- triclinic AlGa7O12 (P-1): DFT-r2SCAN hole effective mass at 38 degrees from the direction perpendicular to the ab plane 2.7 m_0, m_h* (11° from a) 4.3 m_0, hole effective mass at 45° from the c axis 9.6 m_0
- triclinic PuCuNa2Cl8 (P-1): r2SCAN+rVV10 energy above the convex hull 45 meV/atom, cohesive energy (E_coh) 3.48 eV per atom, calculated density 3.45 g/cc, DFT+SOC formation energy -1.779 eV per atom
- InGa3Te3Se (P3m1), -0.75% biaxial strain in the (0001) plane: r2SCAN+D3(BJ) (remark: without LO-TO splitting) highest phonon wavenumber at q = 0 (without LO–TO splitting) 291 cm⁻¹
- tetragonal PtRb2O2 (I4/mmm): DFT-r2SCAN VB1–VB2 splitting in the spin channel of the VBM 0.00 eV
- monoclinic MgCl2·2H2O (C2/m): r2SCAN+rVV10 √⟨u²⟩ per Cartesian component for Mg at 0 K 0.061 angstrom, √⟨u²⟩ per Cartesian component for O at 0 K 0.080 angstrom, √⟨u²⟩ per Cartesian component for H at 0 K 0.158 angstrom, √⟨u²⟩ per Cartesian component for Cl at 0 K 0.061 angstrom
- monoclinic NiCa2P2 (C2/m): DFT-r2SCAN 400–700 nm absorption cross section per volume of a sphere in water in the small-particle limit 17 μm²/μm³, 700–1350 nm absorption cross section per volume of a sphere in water in the small-particle limit 7.6 μm²/μm³
- orthorhombic Sr2PO4Cl (Pbcm): DFT-r2SCAN energy above the convex hull 0.0 meV/atom, cohesive energy (E_coh) 5.59 eV per atom, calculated density 3.80 g/cc
- a-Sn0.7La0.3O1.85/GaN heterojunction: r2SCAN with hybrid band edges (remark: a learned potential made the glass; this method failed a lab check: barrier for electrons) electron barrier height -0.56 eV
- tetragonal Ca2Ba2SbAsO (I4mm): r2SCAN and r2SCAN+rVV10 (remark: signs depend on the cell's orientation) r13^el 0.85 pm/V, r33^el -0.20 pm/V, r51^el 1.05 pm/V
- C3H10NBr (P21/m): r2SCAN+rVV10 heat of formation -0.27 eV per atom
- β-HgS (F-43m), dilute Cr solute: r2SCAN+rVV10 (remark: it replaces Hg) ΔH_soln (at solute saturation) 1.62 eV, volume change ΔV -11.4 Å³ per solute atom, impurity magnetic moment 3.2 Bohr magnetons
- monoclinic CoY4Se3 (P2/c): DFT-r2SCAN heat of formation -1.55 eV per atom
- monoclinic LaTaO4 (lanthanum orthotantalate) (C2/c): DFT-r2SCAN heat of formation -3.52 eV per atom
- monoclinic SrGeV2O8 (C2/c): DFT-r2SCAN Ge quadrupolar coupling magnitude 11.8 MHz, highest pure quadrupole resonance frequency of germanium 1.96 MHz, electric field gradient V_zz at V 1.48 ×10²¹ V/m², quadrupole asymmetry parameter for vanadium 0.71, V quadrupolar coupling magnitude 1.86 MHz, highest pure quadrupole resonance frequency of vanadium 0.378 MHz
- orthorhombic SrO2 (strontium dioxide) (Immm): DFT-PBEsol lowest ω_opt(Γ) (< 0 if imaginary) 183.6 cm⁻¹
- rhombohedral AlInP2 (R3m), +2% biaxial strain in the (11-20) plane: DFT (LDA) (remark: doubtful: the result may owe much to the strain of another method's geometry) computed smallest valence-to-conduction band gap at the same k-point 0.905 eV; vs observed: In0.5Al0.5P (zincblende random alloy, F-43m): smallest direct gap 2.6 eV (film, low-temperature optical absorption)
- HgCdOSe (Pca21), electrons: HSE06 + spin-orbit coupling (S²σ/τ)_max at room temperature 0.79 ×10¹⁰ W/(m K² s), (S²σ/τ)_max at T = 600 K 2.3 ×10¹⁰ W/(m K² s), (S²σ/τ)_max at T = 900 K 4.5 ×10¹⁰ W/(m K² s)
- tetragonal Pd3NiSr2Ge4 (P-4m2): DFT-r2SCAN electric field gradient V_zz at Sr 1.21 ×10²¹ V/m², quadrupole asymmetry parameter for strontium 0.15, Sr quadrupolar coupling magnitude 8.91 MHz, highest pure quadrupole resonance frequency of strontium 1.48 MHz
- hexagonal AlYGe (P63/mmc): DFT-r2SCAN calculated density 5.02 g/cc, formation energy ΔE_cp relative to the most competing phases 61 meV/atom, cohesive energy (E_coh) 4.53 eV per atom, DOS(E_F) 0.18 per eV per atom
- orthorhombic Rb4HCl3 (Cmmm): r2SCAN+rVV10 electron effective mass 1.20 m_0
- Ca4Pd4ZnAg (C2/m): rev-vdW-DF2 average DOS within approximately ±0.2 eV of the Fermi level 0.389 states/eV per atom
- monoclinic ScBi3S3Te3 (Pm): r2SCAN+D3(BJ) lowest ω_opt(Γ) (< 0 if imaginary) 38.52 cm⁻¹
- triclinic MoV2SiO6 (P1): r2SCAN+U electric field gradient V_zz at Mo -2.74 ×10²¹ V/m², quadrupole asymmetry parameter for molybdenum 0.59, Mo quadrupolar coupling magnitude 1.46 MHz, highest pure quadrupole resonance frequency of molybdenum 0.413 MHz, electric field gradient V_zz at Si 0.94 ×10²¹ V/m², quadrupole asymmetry parameter for silicon 0.85
- hexagonal CoMoP (P-62m): r2SCAN + spin-orbit coupling orbital moment of Co for c-axis magnetisation 0.007 Bohr magnetons